According to r²SCAN+U and HSE06, rhombohedral Ti3V2W(PO4)6 (R3, no. 146) has a static permittivity of 9.2.

According to DFT-r2SCAN, triclinic TlSr2OsO6 (P1, no. 1) has an electrons per atom (filled shells, O 2p) of 4.9 and a band centre from the valence band top (filled shells, O 2p) of -3.47 eV.

At the r²SCAN+U level, rhombohedral Ni2FeNbO6 (R3, no. 146) shows an isochoric specific heat at 298 K of 0.531 J/(g K).

According to r²SCAN+rVV10, orthorhombic NaMoIO6 (P2_12_12, no. 18) has a volume of 13.8 Å³ per atom.

According to DFT-r2SCAN, Ag2CuSbS4 (I-42m) (remark: without LO-TO splitting) has a top optical phonon of 327 cm⁻¹.

According to PBEsol+U, cubic FeN (F-43m, no. 216) has a static permittivity of 21.9.

According to HSE06 + spin-orbit coupling, p-type carriers in monoclinic CuAl(SO4)2 (C2/m, no. 12) (remark: The holes are so heavy that they may hop rather than move in bands, which the calculation assumes) has a highest power factor over relaxation time (300 K) of 6.2 ×10¹⁰ W/(m K² s), a highest power factor over relaxation time (600 K) of 4.4 ×10¹⁰ W/(m K² s) and a highest power factor over relaxation time (900 K) of 3.2 ×10¹⁰ W/(m K² s).

According to DFT-r2SCAN, Mg2Rh4AlGe (P4/mmm) has a field gradient Vzz (Rh) of 1.05 ×10²¹ V/m², a field gradient's asymmetry (Rh) of 0.90, a field gradient Vzz (Al) of -0.10 ×10²¹ V/m², a field gradient's asymmetry (Al) of 0.00, a quadrupole coupling size (Al) of 0.357 MHz and a highest NQR line (Al) of 0.107 MHz.

According to r²SCAN+rVV10, tetragonal SrAu2Bi2 (I4/mmm, no. 139) has a colour CIELAB (L*) of 77, a colour CIELAB (a*) of 2, a colour CIELAB (b*) of 2 and a colour CIELAB (C*) of 3.

At the DFT-r2SCAN level, tetragonal Au8Zn5Ga (I-4, no. 82) shows a field gradient Vzz (Ga) of 8.04 ×10²¹ V/m², a field gradient's asymmetry (Ga) of 0.00, a quadrupole coupling size (Ga) of 33.3 MHz and a highest NQR line (Ga) of 16.6 MHz.

At the r²SCAN+U level, tetragonal GeVO4 (I-4, no. 82) shows a mean phonon frequency (Ge) of 283 cm-1, a mean phonon frequency (V) of 353 cm-1 and a mean phonon frequency (O) of 452 cm-1.

At the r²SCAN+rVV10 level, Tl2C2O4 (P21/c) shows a rms displacement at 298 K (O, a) of 0.157 Å, a rms displacement at 298 K (O, b) of 0.154 Å and a rms displacement at 298 K (O, c) of 0.166 Å.

According to DFT-r2SCAN, Ca3Hf2ZrN6 (C2/m) has a highest polar longitudinal frequency of 614 cm-1.

At the DFT-r2SCAN level, tetragonal BaAu2O4 (110) (I4_1/a, no. 88) (a half-occupied layer of Au termination above O) shows an outer atoms move out from slab middle (Au) of -0.11 Å.

At the r²SCAN with HSE06 band edges level, Co on Zn's site in SrZn2O3 (Immm) (remark: further charges may be stable) shows a unpaired electrons (charge +2) of 3 and a unpaired electrons (charge 0) of 3.

In experiments on CaSnO3 (R-3), the band gap is 4.4 eV (powder, optical absorption). According to HSE06+D3, CaSnO3 (R-3) has a calculated band gap of 5.02 eV.